According to r²SCAN, orthorhombic Ti2B3 (space group Cmcm, #63) has a compression modulus of 240 GPa.
At the r²SCAN level, hexagonal Zr4AuAlN2 (space group P-6m2, #187) shows a compression modulus of 160 GPa.
At the r²SCAN level, cubic Ti6GaSb (space group Pm-3, #200) shows a compression modulus of 117 GPa.
At the r²SCAN level, cubic Ni4AgIn (space group F-43m, #216) shows a compression modulus of 161 GPa.
At the r2SCAN+rVV10 level, SbAs3Te6 (space group P21/m) shows a compression modulus of 25 GPa.
According to r²SCAN, Mn3Co5 (space group Cmmm) has a compression modulus of 193 GPa.
According to r²SCAN, cubic NaPF6 (sodium hexafluorophosphate) (space group Fm-3m, #225) has a compression modulus of 27 GPa.
At the r²SCAN level, rhombohedral ScTi3N4 (space group R-3m, #166) shows a compression modulus of 274 GPa.
In experiments on In2S3 (I41/amd), the bulk modulus is 63 GPa (powder, high-pressure X-ray diffraction). According to r²SCAN, tetragonal In2S3 (indium sulfide) (space group I41/amd, #141) has a compression modulus of 57 GPa.
At the r²SCAN level, hexagonal HfRuSi (space group P-62m, #189) shows a compression modulus of 214 GPa.
According to r²SCAN, tetragonal Ta4NbMn (space group P4/mmm, #123) has a compression modulus of 210 GPa.
According to r2SCAN+rVV10, triclinic (C10H6)(C8H4N2) (space group P-1, #2) has a compression modulus of 13 GPa.
At the r²SCAN level, hexagonal Sc5Ge3 (space group P63/mcm, #193) shows a compression modulus of 91 GPa.
According to r2SCAN+U, monoclinic InV3O9 (space group C2/c, #15) has a compression modulus of 33 GPa.
According to r²SCAN, hexagonal Y3Au2In3 (space group P-62m, #189) has a compression modulus of 78 GPa.
According to r²SCAN, monoclinic La3Co2In3 (space group C2/m, #12) has a compression modulus of 60 GPa.